orthorhombic Sc6Ru5Ge in Immm, no. 71 | SevenNet-0 (machine-learned potential) | volume 16.8 Å^3/atom
Na2Al2As3 in P21/c, -1.2% biaxial strain in the (010) plane | hybrid DFT (HSE06) | volume 22.4 Å^3/atom [observed: unstrained Na2Al2As3 (P21/c): volume 22.70 Å³/atom (diffraction)]
monoclinic H8NC3Cl in P2_1/c, no. 14, +1.2% uniaxial deformation along [010] | DFT (r2SCAN) | frequency of the lowest Γ-point optical mode (negative values denote imaginary frequencies) 34.53 cm-1 | average ε∞ 2.439 | directionally averaged long-wavelength refractive index 1.562
C12H21NO in P21 | hybrid DFT (HSE06) | calculated direct gap Eg^dir 5.51 eV | calculated electronic band gap Eg with SOC included 5.32 eV